monoclinic PuCdSr2O6 [P2_1/c, monoclinic] by DFT-r2SCAN → modulus of the Pu atomic spin moment with SO coupling 0.02 μ_B
cubic OsSrK2O6 [Fm-3m, cubic] by DD-RSH-CAM → calculated minimum direct energy gap 2.846 eV
tetragonal BaSrTi2O6(100) [perovskite (110)]/cubic TiCoSb(110) heterointerface by r²SCAN+rVV10 with HSE06 band edges → valence band offset (BaSrTi2O6 relative to TiCoSb) -3.09 eV, conduction band offset (BaSrTi2O6 relative to TiCoSb) -1.18 eV
rhombohedral ZnCd3Rb2F12 [R-3m, rhombohedral] by DFT-r2SCAN → shortest Zn–F distance 1.93 Å, shortest Cd–F distance 2.16 Å, shortest Rb–F distance 3.06 Å
orthorhombic Bi2MgSrBa [Cmc2_1, orthorhombic], negative charge carriers (e⁻) by HSE06 + SOC → (S²σ/τ)_max at T = 300 K 3.4 ×10¹⁰ W/(m K² s), (S²σ/τ)_max at T = 600 K 9.9 ×10¹⁰ W/(m K² s), (S²σ/τ)_max at T = 900 K 17 ×10¹⁰ W/(m K² s)
cubic SnBi12O20 [I23, cubic] by DFT-r2SCAN → largest linear electro-optic coefficient 2.91 pm/V, maximum n³r 39.8 pm/V, maximum electro-optic figure of merit n³r/ε (ε along the field) 1.01 pm/V, RI 2.392
monoclinic Nb2ScYO8 [P2, monoclinic] by DD-r²SCANH → calculated VBM–CBM gap 6.0 eV
LaThNi2 [P21/m] by DFT-r2SCAN → imaginary dielectric function ε2 (interband only) at 3 eV 14, imaginary dielectric function ε2 (interband only) at 5 eV 9.3
interface between Tl and SiO2 by r²SCAN with HSE06 band edges (remark: a learned potential made the glass; doubtful) → p-type barrier height 5.637 eV
orthorhombic ordered GeSe0.5Te0.5 [Pmn2_1, orthorhombic], +2.4% biaxial strain in the (010) plane by rev-vdW-DF2 → harmonic average of the effective mass of holes over crystal directions 0.348 m_0, ΔE vs. the undeformed cell 7.187 meV/atom, average of the two in-plane principal stresses (tension taken as positive) 1.787 GPa
rhombohedral In2AgCu2Pd3 [R3m, rhombohedral] by AM05 (remark: doubtful: it includes the strain energy of another functional's geometry) → formation energy -0.3 eV/atom
Ti0.3333O0.6667 glass, substitutional Ag impurity at the Ti site (Ag_Ti), mean over sites by DFT-r2SCAN (remark: the same calculation in HSE06 failed its lab check; a learned potential made the glass) → (-/0) thermodynamic transition level above the valence band edge 0.83 eV, (2-/-) thermodynamic transition level above the valence band edge 1.23 eV, (3-/2-) thermodynamic transition level above the valence band edge 1.46 eV, (2-/0) thermodynamic transition level above the valence band edge 1.03 eV, (3-/-) thermodynamic transition level above the valence band edge 1.35 eV
cubic zinc sulphide, H in an interstitial position (H_i) by DFT-HSE06 → (-/+) thermodynamic transition level above the valence band edge 2.20 eV, (-/+) thermodynamic transition level below the conduction band edge 1.17 eV
monoclinic CuAs2O6 [C2/c, monoclinic], (100) face, top layer O, then O, As and O, from the bulk band edges by DFT-HSE06 → E_vac − E_CBM 6.4 eV
FrPaF6 [R-3] by DFT-r2SCAN → formation energy relative to the convex hull 0.0 meV/atom, mass density 5.80 g/cc, DFT+SOC formation energy -3.862 eV/atom
rhombohedral AlRhCa2 [R3m, rhombohedral] by MVS (remark: doubtful) → average electron speed at the Fermi level 4.772 10⁵ m/s
orthorhombic AgCs4I3 [Cmmm, orthorhombic], substitutional Zn impurity at the Ag site (Zn_Ag), 1 in 4 by DD-RSH-CAM (remark: doubtful) → calculated largest Eg near the Fermi energy 1.728 eV
monoclinic Sn2Ag3La2 [C2/m, monoclinic] by DFT-r2SCAN → spectral reflectance R(λ) at 450 nm 48 %, spectral reflectance R(λ) at 550 nm 51 %, spectral reflectance R(λ) at 633 nm 49 %, spectral reflectance R(λ) at 650 nm 48 %
tetragonal CaFrP [P4/nmm, tetragonal] by r²SCAN+rVV10 shifted to the HSE06 gap → calculated absorption onset energy minus bandgap 0.35 eV, direct absorption onset at α = 10 μm⁻¹ 2.74 eV, α_dir(589 nm) 0.00 per μm, ideal solar cell efficiency for a 0.5 μm thick absorber with direct absorption only 11.5 %
monoclinic Al4Y2Sr6O15 [C2, monoclinic], (001) face, top layer SrO, then Sr, from the bulk band edges by DFT-r2SCAN → E_vac − E_CBM -0.4 eV
Ag7AuSn2Sb2 [Fmm2] by DFT-PBEsol → volume 20 Å³/atom
C40 niobium disilicide [P6_222, hexagonal] by a learned potential, on slabs that it relaxed and DFT didn't → Wulff-averaged surface energy from slabs optimized by a machine learning interatomic potential without DFT relaxation 2.38 J/m^2, area fraction of the dominant facet family in the Wulff shape (MLIP-relaxed slabs, no DFT relaxation) 48 %, flatness of the Wulff construction from slabs optimized with a machine-learned interatomic potential and not with DFT 1, elongation of the Wulff polyhedron based on surface slabs relaxed by a machine-learned force field instead of DFT 1.09, equilibrium morphology sphericity (slabs optimised by ML potential, not by DFT) 0.96
YScFe2Si2 [P4/nmm], double counting: fixed, bands: r2scan, kelvin: 600 by r²SCAN+DMFT at 600 K with a fixed double counting → proportion of states on the magnetic ions at the poorer edge of the DMFT band gap, defined as 0 if the gap is absent or set by a broad band 0.00 %
triclinic C4H5IN2O [P-1, triclinic], at 8 GPa by rVV10 → volume 9 Å³/atom [measured: C4H5IN2O (P-1) at ambient pressure: volume 12.42 Å³/atom (296 K, diffraction)]
tetragonal Al3AgP2Se2 [P-4m2, tetragonal] by DFT-r2SCAN → mass density 3.763 g/cc, mean nearest-neighbour (NN) spacing 2.418 Å, lattice constant a 3.901 Å, c-axis length 11.85 Å, average nearest-neighbor distance at the 4-coordinate Al site 2.387 Å
triclinic C5H13KN2O9P2 [P-1, triclinic] by r²SCAN+rVV10 → formation energy -1.0 eV/atom
monoclinic TmSeO3F [P2_1/c, monoclinic] by DFT-r2SCAN → elastic tensor component C44 47.5 GPa, elastic tensor component C55 37.6 GPa, elastic tensor component C66 47.9 GPa, elastic tensor component C15 -9.8 GPa, elastic tensor component C25 -14.3 GPa, elastic tensor component C35 -11.5 GPa
Pb3Sn3S2Se4 [P-3m1], +2.25% uniaxial strain along [1-100] by PET-OMAD-S (machine-learned potential) → ΔE vs. the undeformed cell 1.666 meV/atom, uniaxial stress (tension positive) 0.919 GPa
rhombohedral NpTlLi2O6 [R3, rhombohedral] by r²SCAN shifted to the HSE06 gap → calculated absorption onset energy minus bandgap 0.37 eV, direct absorption onset at α = 10 μm⁻¹ 3.63 eV, α_dir(589 nm) 0.00 per μm, ideal solar cell efficiency for a 0.5 μm thick absorber with direct absorption only 7.0 %
Ba2Sr(BO3)2 [C2/m] by DFT-r2SCAN → formation energy -3.1 eV/atom
monoclinic SrBa5O6 [C2/m, monoclinic], (010) face, top layer Ba2O2, then BaSrO2, from the bulk band edges by DFT-r2SCAN → VBM depth below vacuum 2.9 eV
orthorhombic MoTaZr [Imma, orthorhombic] by DFT-r2SCAN → (ρλ)_max (worst transport axis) 13.2 ×10⁻¹⁶ Ω m²